Q: What does r²SCAN give for anatase-type ZrO$_{2}$?
A: The computed E$_{g}$ is 4.49 eV.
In the lab, ZrO2 (phase not stated) shows a band gap of 5.8 eV.

Task: estimate the r²SCAN with HSE06 band edges result for Ta on Zn's site in ZnTaO3F (space group P-1) (remark: further charges may be stable).
Answer: charge-state transition level (3+/+) referenced to the VBM 4.22 eV, charge-state transition level (3+/+) under the CBM 1.76 eV, charge-state transition level (+/0) referenced to the VBM 4.52 eV, charge-state transition level (+/0) under the CBM 1.46 eV, charge-state transition level (0/-) referenced to the VBM 5.00 eV and charge-state transition level (0/-) under the CBM 0.97 eV

Task: estimate the r²SCAN+SOC result for the (001) orthorhombic TaV$_{5}$W$_{6}$ surface (space group Immm, No. 71) (19.6 Å thin film).
Answer: work function Φ 4.87 eV

Q: What does HSE06 give for In2GeS5 (space group P1)?
A: The ρ is 3.330 g/cm^3, the mean NN distance is 2.276 Å, the cell parameter a is 6.256 Å, the b lattice parameter is 6.439 Å, the lattice parameter c is 6.541 Å and the average of the 4 shortest interatomic distances from the Ge site is 2.232 Å.

Q: What does HSE03 give for MgYInCu (space group F-43m)?
A: The computed E$_{g}$ is 0.00 eV.

Q: What does r²SCAN+rVV10 give for I-42d ZnSnSb2(110) on P-4m2 CdZnTe2(100) [zincblende (110)] (remark: not checked against measurements)?
A: The ΔE$_{v}$ (ZnSnSb$_{2}$ relative to CdZnTe$_{2}$) is 0.70 eV and the ΔE$_{c}$ (ZnSnSb$_{2}$ relative to CdZnTe$_{2}$) is -0.36 eV.

Q: What does r²SCAN+rVV10 with dielectric-dependent hybrid r²SCAN band edges give for the AgGaS$_{2}$(101)/MgGeP$_{2}$(101) heterointerface, coincidence cell 2 (remark: this method missed its lab check)?
A: The ΔE$_{v}$ (AgGaS$_{2}$ relative to MgGeP$_{2}$) is -0.58 eV.

Q: What does r²SCAN+rVV10 give for a neutral vacant zinc site (Va$_{Zn}$) in orthorhombic K$_{2}$Zn$_{3}$Se$_{4}$ (space group Ibam, No. 72)?
A: The vacancy-induced change in total magnetic moment is 0.00 Bohr magnetons.

Q: What does r²SCAN+rVV10 give for tetragonal In$_{3}$Te$_{2}$Se (space group I4/mmm, No. 139)?
A: The total DOS at the Fermi energy calculated with SOC is 0.47 per eV per atom.

Q: What does r²SCAN+rVV10 give for monoclinic C$_{9}$H$_{5}$ClFNO$_{2}$S (space group P2$_{1}$/c, No. 14)?
A: The mean Bader effective charge Q$_{B}$ of C is 0.18 e, the mean Bader effective charge Q$_{B}$ of H is 0.11 e, the mean Bader effective charge Q$_{B}$ of O is -1.33 e, the mean Bader effective charge Q$_{B}$ of N is -1.29 e, the mean Bader effective charge Q$_{B}$ of S is 2.76 e and the mean Bader effective charge Q$_{B}$ of Cl is -0.26 e.

Task: estimate the HSE06 result for monoclinic LuTaS$_{4}$ (space group C2/c, No. 15) (+1.5% [001] uniaxial strain).
Answer: first-shell Lu bond distance (max.) 2.859 Å and mean strain normal to the load axis -0.460 %

Q: What does r²SCAN+rVV10 give for monoclinic C$_{16}$H$_{16}$N$_{6}$ (space group P2$_{1}$/c, No. 14)?
A: The average electron effective mass is 2.80 mₑ.

Q: What does r²SCAN+rVV10 give for the CaZn$_{2}$P$_{2}$(0001)/Li$_{2}$ZrF$_{6}$(10$\bar{1}$0) interface?
A: The W$_{sep}$ is 0.329 J/m², the smallest cross-interface atomic separation is 2.41 Å and the interface dipole is 0.861 eV.

Task: estimate the r²SCAN+rVV10 result for rhombohedral Rh$_{3}$Te$_{8}$ (space group R$\bar{3}$, No. 148).
Answer: cell volume per atom 24.5 Å^3/atom

Task: estimate the r²SCAN result for orthorhombic Hf$_{2}$ZrRhAu$_{2}$Al$_{3}$ (space group Amm2, No. 38).
Answer: Hf 5d partial density of states at the Fermi level per eV per Hf atom 0.68, Zr 4d partial density of states at the Fermi level per eV per Zr atom 0.72, Rh 4d partial density of states at the Fermi level per eV per Rh atom 0.28, Au 5d partial density of states at the Fermi level per eV per Au atom 0.11 and Al 3p partial density of states at the Fermi level per eV per Al atom 0.26

Task: estimate the LDA result for the (103) tetragonal La$_{4}$Os surface (space group I4$_{1}$/amd, No. 141).
Answer: work function Φ 2.79 eV

Q: What does r²SCAN+U give for BaNi2F6 (space group P-31m)?
A: The local magnetic moment on Ni is 1.75 Bohr magnetons and the local magnetic moment on F is 0.06 Bohr magnetons.

Task: estimate the HSE06 with spin–orbit coupling result for rhombohedral Ge$_{4}$Te$_{3}$Se (space group R3m, No. 160).
Answer: electrical conductivity per relaxation time σ/τ of the undoped material at room temperature 0.0011 ×10¹⁸ per Ω m s, electrical conductivity per relaxation time σ/τ of the undoped material at 600 K 0.17 ×10¹⁸ per Ω m s and electrical conductivity per relaxation time σ/τ of the undoped material at 900 K 1.1 ×10¹⁸ per Ω m s

Q: What does r²SCAN give for RhZn2Ge2 (space group C2/m)?
A: The mean Bader effective charge Q$_{B}$ of Rh is -0.75 e, the mean Bader effective charge Q$_{B}$ of Zn is 0.39 e and the mean Bader effective charge Q$_{B}$ of Ge is -0.01 e.

Q: What does r²SCAN+rVV10 give for monoclinic C$_{6}$H$_{4}$N$_{2}$O$_{10}$Zn (space group C2/c, No. 15)?
A: The unsigned quadrupole coupling constant (QCC) of N is 0.955 MHz and the N NQR frequency ν$_{NQR}$ (highest line) is 0.869 MHz.

Q: What does vdW-DF2 give for delta′-NbN (space group P63/mmc) (at 1.5 GPa, started as NiAs type)?
A: The cell volume per atom is 11.6 Å^3/atom.
As measured, NbN (P63/mmc) at ambient pressure has a volume of 10.55 Å³/atom (diffraction).

Task: estimate the r²SCAN result for monoclinic Na$_{3}$PuV$_{2}$S$_{6}$ (space group C2/m, No. 12).
Answer: electron mass 7° off the a-axis 10 mₑ, m$_{e}$* along b 14 mₑ and conduction-band effective mass at 7° from the normal to the (001) plane 39 mₑ

Q: What does r²SCAN give for monoclinic Be$_{4}$TiN$_{4}$ (space group P2/c, No. 13)?
A: The B$_{0}$ is 219 GPa.

Task: estimate the r²SCAN result for orthorhombic La$_{2}$Pd$_{5}$Pt (space group Pbam, No. 55).
Answer: formation enthalpy -0.84 eV/atom

Q: What does a hydrogen-like model (on r²SCAN's band mass) give for Na on Zn's site in LiZn2InTe4 (space group I-4) (remark: a hydrogen-like estimate)?
A: The acceptor level position above E$_{v}$ is 0.08 eV and the energy separation between the deepest defect level and the nearest band edge is 0.08 eV.

Q: What does r²SCAN give for triclinic NaPO$_{3}$ (space group P$\bar{1}$, No. 2)?
A: The modulus of rigidity is 27.7 GPa, the Young's modulus E is 69.9 GPa, the negative ratio of transverse to axial strain is 0.26, the ρ is 2.69 g/cm^3, the B is 45.6 GPa and the universal anisotropy index A^U is 1.0.
In experiments on NaPO3 (amorphous), the density is 2.47 g/cm³ (melt-derived metaphosphate glass).

Q: What does GGA-PBEsol give for monoclinic Mg$_{2}$HfZrN$_{4}$ (space group P2/m, No. 10) (biaxial ε$_{∥}$ = -2%, (001) plane) (remark: doubtful)?
A: The average electron effective mass is 0.32 mₑ.

Task: estimate the HSE06 result for C8H20N6NiS2 (space group P-1).
Answer: computed E$_{g}$ 3.62 eV

Task: estimate the r²SCAN+rVV10 result for Sr3As4 (space group Fdd2).
Answer: As 4s orbital occupancy per atom 1.7, mean energy of the filled arsenic 4s states measured from the valence band edge -10.07 eV, As 4p orbital occupancy per atom 4.1 and mean energy of the filled arsenic 4p states measured from the valence band edge -2.06 eV

Task: estimate the r²SCAN result for orthorhombic Ta$_{6}$VMn$_{5}$ (space group Cmmm, No. 65).
Answer: minimum Ta–Mn interatomic distance 2.62 Å and minimum Ta–V interatomic distance 2.67 Å

Task: estimate the r²SCAN with spin–orbit coupling result for p-type conduction in rhombohedral TlTmS$_{2}$ (space group R$\bar{3}$m, No. 166).
Answer: thermopower S with 1e+18 carriers/cm³ at room temperature 379 μV K⁻¹, thermopower S with 1e+19 carriers/cm³ at room temperature 191 μV K⁻¹ and thermopower S with 1e+20 carriers/cm³ at room temperature 59 μV K⁻¹

Task: estimate the r²SCAN result for tetragonal Ti$_{2}$ZnSn (space group I4/mmm, No. 139).
Answer: imaginary part of the dielectric constant due to interband transitions at 0.5 eV 43, imaginary part of the dielectric constant due to interband transitions at 0.75 eV 23, imaginary part of the dielectric constant due to interband transitions at 1 eV 19, imaginary part of the dielectric constant due to interband transitions at 1.25 eV 21, imaginary part of the dielectric constant due to interband transitions at 1.5 eV 21 and imaginary part of the dielectric constant due to interband transitions at 2 eV 18